TaNiTi₂ in P4/mmm, No. 123
functional: rev-vdW-DF2
density of states N(E) averaged over approximately E_F ± 0.2 eV: 0.914 states/eV per atom
mean Fermi speed: 2.833 10⁵ m/s

Ca3AlO in Pm-3m, on the lattice of Ca3InO
functional: r²SCAN
density of states N(E) averaged over approximately E_F ± 0.2 eV: 0.655 states/eV per atom

VCo2Si3 in R3m, (11-20) surface, 3.7 Å film
functional: HISS
density of states N(E) averaged over approximately E_F ± 0.2 eV: 0.274 states/eV per atom

ZrPtAg in I4mm, on the lattice of TiPtAg
functional: PBEsol+SOC
density of states N(E) averaged over approximately E_F ± 0.2 eV: 0.405 states/eV per atom

Mg₄ScSe₅ in I4/mmm, No. 139, (100) surface plane, 5.8 Å thin film
functional: r²SCAN
remark: doubtful
density of states N(E) averaged over approximately E_F ± 0.2 eV: 0.394 states/eV per atom

Pd₃Te, film with its surfaces parallel to the (110) planes, approximately 14 Å thick
functional: HSEsol
density of states N(E) averaged over approximately E_F ± 0.2 eV: 0.275 states/eV per atom

Ir₂AlB in Cmcm, No. 63
functional: GGA-PBEsol
density of states N(E) averaged over approximately E_F ± 0.2 eV: 0.255 states/eV per atom

TaTiSi₄ in Amm2, No. 38
functional: r²SCAN
density of states N(E) averaged over approximately E_F ± 0.2 eV: 0.408 states/eV per atom
direction-averaged Drude plasma frequency: 4.184 eV
directionally averaged resistivity–mean free path product: 14.17 10⁻¹⁶ Ω m²

Mo3Ru3Ga2 in R3m, +1% biaxial strain in the (0001) plane
functional: r²SCAN
density of states N(E) averaged over approximately E_F ± 0.2 eV: 0.339 states/eV per atom
E_strained − E_unstrained: 3.743 meV per atom
average in-plane normal stress (+ tensile, − compressive): 4.121 GPa

ZrSi2Ge in I4/mmm
functional: r2SCAN+rVV10
density of states N(E) averaged over approximately E_F ± 0.2 eV: 0.485 states/eV per atom
mean Fermi speed: 6.303 10⁵ m/s

Ba2CaNbSe6 in C2/m
functional: r²SCAN
density of states N(E) averaged over approximately E_F ± 0.2 eV: 0.397 states/eV per atom

Sr₃AuN in Pm3̄m, No. 221
functional: r²SCAN
density of states N(E) averaged over approximately E_F ± 0.2 eV: 0.519 states/eV per atom
direction-averaged Drude plasma frequency: 3.182 eV
directionally averaged resistivity–mean free path product: 24.55 10⁻¹⁶ Ω m²

TiMo₂TaSi₄ in Pmm2, No. 25, ε_biax = -1.2% in the (100) plane
functional: LAK
remark: doubtful
density of states N(E) averaged over approximately E_F ± 0.2 eV: 0.395 states/eV per atom

Mn₃Ge in Pm3̄m, No. 221, -1.5% uniaxial strain parallel to [001]
functional: LDA
density of states N(E) averaged over approximately E_F ± 0.2 eV: 1.183 states/eV per atom
mean Fermi speed: 1.867 10⁵ m/s
spin polarization around the Fermi energy: 65.62 %
highest spin moment of any atom: 1.562 Bohr magnetons
measured: unstrained Mn3Ge (hexagonal, breathing kagome, P63/mmc): ordered moment = 2.2 μB (for Mn, 10 K, polarized neutron diffraction)

FeCo₃Ni₂ in P3m1, No. 156, (112̄0) surface plane, 6.1 Å thin film
functional: r²SCAN
density of states N(E) averaged over approximately E_F ± 0.2 eV: 0.828 states/eV per atom
spin polarization around the Fermi energy: -68.25 %
highest spin moment of any atom: 3.233 Bohr magnetons

Ag₄Al₃ in Immm, No. 71, ε_biax = +2% in the (001) plane
functional: WC
density of states N(E) averaged over approximately E_F ± 0.2 eV: 0.286 states/eV per atom

GdZnSi in P6̄m2, No. 187
functional: PBEsol+SOC
density of states N(E) averaged over approximately E_F ± 0.2 eV: 0.498 states/eV per atom
highest spin moment of any atom: 6.825 Bohr magnetons
maximum absolute site-resolved orbital moment m_orb: 0.027 Bohr magnetons

AuAlTeSe in P4mm
functional: r²SCAN
density of states N(E) averaged over approximately E_F ± 0.2 eV: 0.226 states/eV per atom

Pt₃Ni₃PdSi₂ in I4̄m2, No. 119, under 6 GPa pressure
functional: GGA-PBEsol
density of states N(E) averaged over approximately E_F ± 0.2 eV: 0.799 states/eV per atom

TiV3C3 in R3m, -3% biaxial strain in the (0001) plane
functional: GGA-PBEsol
density of states N(E) averaged over approximately E_F ± 0.2 eV: 0.557 states/eV per atom
E_strained − E_unstrained: 24.46 meV per atom
average in-plane normal stress (+ tensile, − compressive): -14.04 GPa

V2Al in Fmmm
functional: HSEsol
density of states N(E) averaged over approximately E_F ± 0.2 eV: 0.472 states/eV per atom
mean Fermi speed: 4.879 10⁵ m/s
polycrystalline shear modulus in the Voigt-Reuss-Hill approximation: 83.14 GPa
Young's modulus E in the Hill approximation: 216.5 GPa
energy relative to the I4/mmm phase: 48.74 meV per atom
Voigt-Reuss-Hill Poisson ratio ν_VRH: 0.302

PbSi2Ge3 in Imm2, on the lattice of SnSi2Ge3
functional: v2-sregTM
density of states N(E) averaged over approximately E_F ± 0.2 eV: 0.042 states/eV per atom

VWRhPt in Pmmm, +3% shear strain between [100] and [001]
functional: HSEsol
density of states N(E) averaged over approximately E_F ± 0.2 eV: 0.381 states/eV per atom
mean Fermi speed: 7.466 10⁵ m/s
E_strained − E_unstrained: 7.672 meV per atom
shearing stress: 5.937 GPa

Y₃AuCu₂ in P4/mmm, No. 123
functional: r²SCAN
density of states N(E) averaged over approximately E_F ± 0.2 eV: 0.546 states/eV per atom
direction-averaged Drude plasma frequency: 5.001 eV
Drude ħω_p (ab-plane component): 5.184 eV
c-axis unscreened plasma energy: 4.614 eV
directionally averaged resistivity–mean free path product: 12.35 10⁻¹⁶ Ω m²
bulk resistivity × MFP, basal plane: 11.30 10⁻¹⁶ Ω m²

AuRh3 in P-6m2, on the lattice of IrRh3
functional: LDA
density of states N(E) averaged over approximately E_F ± 0.2 eV: 1.540 states/eV per atom
mean Fermi speed: 3.094 10⁵ m/s

RhNi₂Cu₂Al₅ in P4mm, No. 99, ε_biax = -0.5% in the (001) plane
functional: r²SCAN
density of states N(E) averaged over approximately E_F ± 0.2 eV: 0.323 states/eV per atom
E_strained − E_unstrained: 0.303 meV per atom
average in-plane normal stress (+ tensile, − compressive): -0.965 GPa

BaY₂Ag₃ in P4/mmm, No. 123
functional: GGA-PBEsol
density of states N(E) averaged over approximately E_F ± 0.2 eV: 0.711 states/eV per atom
direction-averaged Drude plasma frequency: 4.309 eV
Drude ħω_p (ab-plane component): 4.875 eV
c-axis unscreened plasma energy: 2.858 eV
directionally averaged resistivity–mean free path product: 13.86 10⁻¹⁶ Ω m²
bulk resistivity × MFP, basal plane: 11.19 10⁻¹⁶ Ω m²

TiMoNi in Fmmm
functional: HSE
density of states N(E) averaged over approximately E_F ± 0.2 eV: 0.721 states/eV per atom

ScTa3 in P63/mmc
functional: GGA-PBEsol
density of states N(E) averaged over approximately E_F ± 0.2 eV: 1.192 states/eV per atom

ScNiAl in P6₃/mmc, No. 194
functional: r²SCAN
density of states N(E) averaged over approximately E_F ± 0.2 eV: 0.499 states/eV per atom
direction-averaged Drude plasma frequency: 4.668 eV
Drude ħω_p (ab-plane component): 4.104 eV
c-axis unscreened plasma energy: 5.629 eV
directionally averaged resistivity–mean free path product: 11.88 10⁻¹⁶ Ω m²
bulk resistivity × MFP, basal plane: 15.45 10⁻¹⁶ Ω m²

CaInN in P4/nmm, No. 129
functional: HSE
density of states N(E) averaged over approximately E_F ± 0.2 eV: 0.100 states/eV per atom

MnCo3Ga4 in P4/mmm, +3% uniaxial strain along [001], other dimensions held
functional: PBEsol+SOC
density of states N(E) averaged over approximately E_F ± 0.2 eV: 0.570 states/eV per atom
highest spin moment of any atom: 2.779 Bohr magnetons
maximum absolute site-resolved orbital moment m_orb: 0.025 Bohr magnetons